First-principles data

PET-OMAD-S (machine-learned potential) run on tetragonal PtS, at 2.5 gigapascals finished: lowest optical phonon at the zone centre (negative if imaginary) = 105.9 cm⁻¹, mean linear thermal expansion coefficient at 300 K = 2.029 10⁻⁶/K, thermal expansion coefficient across the c axis at 300 K = -5.622 10⁻⁶/K, thermal expansion coefficient along the c axis at 300 K = 17.33 10⁻⁶/K, mean Grüneisen parameter at 300 K = 0.398, heat capacity at constant pressure at 300 K = 43.36 J/(mol K) [experimental value: PtS (P42/mmc) at ambient pressure: heat capacity 43.4 J/(mol K) (298.15 K, evaluated table of thermochemical data)]
PET-MAD, harmonic, at constant volume, on a structure that the potential relaxed and DFT didn't run on KNa2PO4 (Pnma, no. 62) finished: harmonic heat capacity at 298 K by a learned potential = 150.4 J/(mol K)